Computed values

With GGA-PBE, we obtain for YScInN₃ (space group I4mm) an elastic constant C13 of 114.4 GPa, an elastic constant C33 of 237.2 GPa, an elastic constant C44 of 111.4 GPa, a Poisson's ratio (Hill average) of 0.243, a longitudinal speed of sound in a polycrystal of 6.978 km/s and a transverse speed of sound in a polycrystal of 4.067 km/s. With GGA-PBEsol, we obtain for argutite (germanium dioxide) (at p = 1.5 GPa) an elastic constant C13 of 172.8 GPa, an elastic constant C33 of 542.8 GPa, an elastic constant C44 of 143.5 GPa, a Poisson's ratio (Hill average) of 0.265, a longitudinal speed of sound in a polycrystal of 8.182 km/s and a transverse speed of sound in a polycrystal of 4.628 km/s. Measurements on GeO2 (P42/mnm) at ambient pressure find a C13 of 187.4 GPa (single crystal, ultrasonics) and a C44 of 161.5 GPa (single crystal, ultrasonics). Measurements on GeO2 (rutile structure, P42/mnm) at ambient pressure find a C33 of 599.4 GPa (298 K). Measurements on GeO2 (rutile, P42/mnm) at ambient pressure find a longitudinal speed of sound of 8.56 km/s (298 K) and a transverse speed of sound of 4.9 km/s (298 K). Measurements on GeO2 (tetragonal, P42/mnm) at ambient pressure find a Poisson's ratio of 0.26. Calculations on TiWN (space group P3m1) with GGA-PBEsol yield an elastic constant C13 of 190.2 GPa, an elastic constant C33 of 470.2 GPa, an elastic constant C44 of 128.3 GPa, a Drude plasma energy (mean over directions) of 5.439 eV, a Drude plasma energy (in the basal plane) of 5.297 eV and a Drude plasma energy (along c) of 5.713 eV. With GGA-PBEsol, we obtain for O3-NaTiO₂ an elastic constant C13 of 60.38 GPa, an elastic constant C33 of 240.4 GPa, an elastic constant C44 of 71.60 GPa, a Poisson's ratio (Hill average) of 0.232, a longitudinal speed of sound in a polycrystal of 7.823 km/s and a transverse speed of sound in a polycrystal of 4.624 km/s.